Simulation summary

* rock-salt RbCl (#225): DFT (PBEsol) a-axis lattice constant 6.541 Å, ρ 2.870 g/cm³, ⟨d<sub>NN</sub>⟩ 3.270 Å, average nearest-neighbor distance around Rb (CN = 6) 3.270 Å [experimental value: a = 6.54 Å, density 2.76 g/cm³ (NaCl type)]
* InMnAsSe (#160): HSE06 hybrid DFT calculated E<sub>g</sub>^dir 1.41 eV
* RbFe2Se2S (Cmcm): r²SCAN+rVV10 mean atomic volume 25.0 Å3/atom
* Sn<sub>2</sub>Si<sub>3</sub>CGe<sub>4</sub> (#160): DFT (PBEsol) formation energy from the elements 0.34 eV atom⁻¹
* wurtzite ZnS (P63mc), at 10 GPa: DFT-LDA m<sub>e</sub>* 0.19 mₑ [experimental value: ZnS (P63mc) at ambient pressure: electron mass 0.28 m_e (experimental value quoted from Madelung's 1992 compilation)]
* Nb<sub>2</sub>B<sub>3</sub>Cl (#63): r²SCAN+rVV10 magnetic moment 0.00 μB/atom
* intermetallic Y<sub>2</sub>Ag<sub>2</sub>MgSn (#156), periodic 1/1 multilayer: vdW-DF-cx (remark: doubtful: it includes the strain energy of another functional's geometry) formation energy from the elements -0.39 eV atom⁻¹
* intermetallic Pd<sub>2</sub>CuAuBe (#129): r2SCAN meta-GGA elastic shear modulus 51 GPa, Young's modulus 140 GPa
* AlB2-type NbB<sub>2</sub> (#191), uniaxially strained by +0.5% along [0001]: DFT (PBEsol) lowest zone-center optical phonon frequency (negative if imaginary) 432.7 cm-1, phonon contribution to the basal-plane electrical resistivity at 300 K 8.682 μΩ cm, c-axis ρ<sub>e</sub>-ph at 300 K 8.707 μΩ cm, e-ph coupling constant 0.693, electron mean free path at 300 K 7.462 nm [experimental value: unstrained NbB2 (C32, hexagonal, P6/mmm): resistivity 12 μΩ cm; unstrained NbB2 (P6/mmm): resistivity 32 μΩ cm (300 K), electron–phonon coupling constant 0.36 (polycrystal, by McMillan's formula, McMillan formula from calorimetric Tc and Debye temperature)]
* 575 °C-annealed BP with a BAs content of 40% and magnesium doping of 10^17.65 cm⁻³ (growth conditions: 900 °C, anion share 0, 10^−3 bar hydrogen): VASP (PBEsol with hybrid band edges) log10 p (cm^-3) 16.86, supersaturation in energy terms 3.08 eV
* WZ InP (10-10), film thickness 10.9 Å: DFT (PBE) surface energy 0.51 J/m² [experimental value: InP (F-43m): surface energy 0.86 J/m² (single crystal, (110) face, indentation bend fracture)]
* RhCuTi2 (P4/mmm): PET-OMat-S (machine-learned potential) lowest zone-center optical phonon frequency (negative if imaginary) 103.9 cm-1